Within DFT-r2SCAN, Eu2HfO4Cl2 [I4/mmm] is found to have a mass density of 7.14 g/cc, a ΔE vs. competing phases of 75 meV atom⁻¹ and an E_coh per atom of 5.86 eV atom⁻¹.

CrTiC2 [R-3m, no. 166] was studied in DFT (LDA), where its calculated energy band gap equals 0.00 eV.

Within r²SCAN+rVV10, monoclinic lithium metavanadate [C2/c, no. 15] is found to have a mass density of 3.10 g/cc, a ΔE vs. competing phases of 3 meV atom⁻¹ and an E_coh per atom of 5.57 eV atom⁻¹. Measurements on it find a density of 3.0005 g/cm³ (monoclinic).

Within r²SCAN+rVV10, M-diniobium pentoxide is found to have a mass density of 4.47 g/cc, a ΔE vs. competing phases of 38 meV atom⁻¹ and an E_coh per atom of 6.86 eV atom⁻¹. Experimentally, it has a density of 4.4 g/cm³ (M, X-ray density). Experimentally, Nb2O5 (phase not stated) has a cohesive energy of 6.79 eV per atom.

tetragonal thallium monosulfide [I4/mcm, no. 140] was studied in DFT-r2SCAN, where its electron conductivity σ_n at room temperature (10¹⁹ electrons/cm³, AMSET) equals 201 S/cm.

Within DFT-r2SCAN, BaOI [R-3m, no. 166] is found to have a heat of formation of -2.13 eV atom⁻¹.

BaNiF4 [R3m] was studied in DFT-r2SCAN (remark: the magnetic order is undecided), where its maximum local magnetic moment equals 1.68 μB, its μ_0M_s equals 0.09 T and its E(lowest non-FM order) − E(FM) equals -67 meV per magnetic atom. As measured, BaNiF4 (Cmc21) has an ordered moment of 1.96 μB (for Ni, 4.2 K, powder neutron diffraction).

Within PET-OMat-S (machine-learned potential), Zr3Si3N8 [R3, no. 146] ((0001) in-plane biaxial strain of +2.4%, no out-of-plane cell relaxation) is found to have a strain energy of 13.12 meV atom⁻¹ and an avg. in-plane stress (+ = tension) of 7.309 GPa.

Within PBE+D3(BJ), 1T-tantalum(IV) telluride [P-3m1, no. 164] is found to have a density of electronic states g(E) within roughly 0.2 eV on either side of the Fermi level of 0.581 states/eV per atom, an average Fermi velocity of 5.455 10⁵ m/s and an energy relative to the C2/m phase of 52.06 meV atom⁻¹.

HfSiC2 [P-4m2, no. 115] was studied in PET-MAD-S 1.6 (machine-learned potential), where its atomic volume equals 12.9 A^3/atom.

Within r²SCAN+rVV10, Cs3MgBr5 [I4/mcm] is found to have a mass density of 3.94 g/cc, a ΔE vs. competing phases of 14 meV atom⁻¹ and an E_coh per atom of 3.25 eV atom⁻¹.

Within DFT-PBEsol, Sc2ZrB6 [R-3m, no. 166] is found to have a mass density of 4.568 g/cc, a mean nearest-neighbour (NN) spacing of 2.044 Å, a unit-cell parameter a of 5.433 Å, a unit-cell parameter c of 10.49 Å, a mean Zr–neighbor distance (12 nearest neighbors) of 2.518 Å and a mean Sc–neighbor distance (12 nearest neighbors) of 2.517 Å.

Within r²SCAN+rVV10, lithium cesium tungstate (CsLiWO4) [I-4, no. 82] is found to have a calculated energy band gap of 5.23 eV.

Within DFT-PBEsol, LiSbS2 [I41/amd] is found to have a mass density of 4.07 g/cc and a D(E_F) of 0.03 per eV per atom.

cubic Rb2GeF6 [Fm-3m] was studied in r²SCAN+rVV10 (remark: doubtful: it includes the strain energy of another functional's geometry), where its heat of formation equals -3.04 eV atom⁻¹.

Within DFT-PBE, AlLu2B6 [Pmma, no. 51] is found to have an atomic volume of 10.3 A^3/atom.

Within the Bethe-Salpeter equation (on r²SCAN's bands), NbTaNa2O6 [R-3, no. 148] (gap: G0W0) is found to have a BSE binding energy of the lowest singlet exciton of 1.459 eV, an energy of the first bright exciton relative to the lowest singlet exciton of 141 meV, an offset above S_1 of the lowest singlet exciton that is not optically dark of 38 meV, a total oscillator strength density of the lowest-lying bright exciton of 0.27 per nm³, an oscillator strength f of the lowest-energy bright exciton, maximized over light polarization of 0.4 per nm³ and a ΔE_ST of 247.8 meV.

Na2LiGa3I12 [I-4] was studied in r²SCAN+rVV10, where its pressure coefficient of the mean refractive index equals 111.83 10⁻³ per GPa, its highest AO figure of merit for longitudinal acoustic waves equals 292.5 10⁻¹⁵ s³/kg and its maximum n⁷p²/(ρv) for Brillouin scattering equals 1325.2 10⁻⁹ m² s/kg.

rock-salt columbium carbide (under biaxial strain of +1% in the (001) plane) was studied in DFT-PBEsol, where its ab-plane ρ × λ equals 7.190 10⁻¹⁶ Ω m², its ρλ along the c-axis equals 7.211 10⁻¹⁶ Ω m², its strain energy equals 5.433 meV atom⁻¹ and its avg. in-plane stress (+ = tension) equals 7.595 GPa.

MoTaC2 [P-3m1, no. 164] was studied in DFT-PBEsol, where its stiffness matrix element C13 equals 259.5 GPa, its stiffness matrix element C33 equals 667.6 GPa, its stiffness matrix element C44 equals 235.8 GPa, its VRH Poisson's ratio equals 0.248, its longitudinal acoustic velocity (polycrystalline average) equals 7.265 km/s and its S-wave velocity of the polycrystalline material equals 4.206 km/s.

Hf2TaC2N [P-3m1] was studied in DFT-PBEsol, where its heat of formation equals -1.25 eV atom⁻¹.

Within DFT-PBE, SnNb3Ti4 [P4/mmm, no. 123] is found to have a bulk elastic modulus of 131 GPa.

titanium(IV) oxide-II(010) surface [Pbcn, no. 60] (t_film = 11.2 Å) was studied in DFT-r2SCAN, where its surface ionization potential equals 7.43 eV. Experimentally, TiO2 (phase not stated) has a surface ionisation energy of 7.3 eV.

Na2Zn [I4/mcm] (on the lattice of Na2Au) was studied in DFT-PBEsol, where its mean nearest-neighbour (NN) spacing equals 2.964 Å and its mean distance between the zinc site and the 10 closest atoms equals 3.001 Å.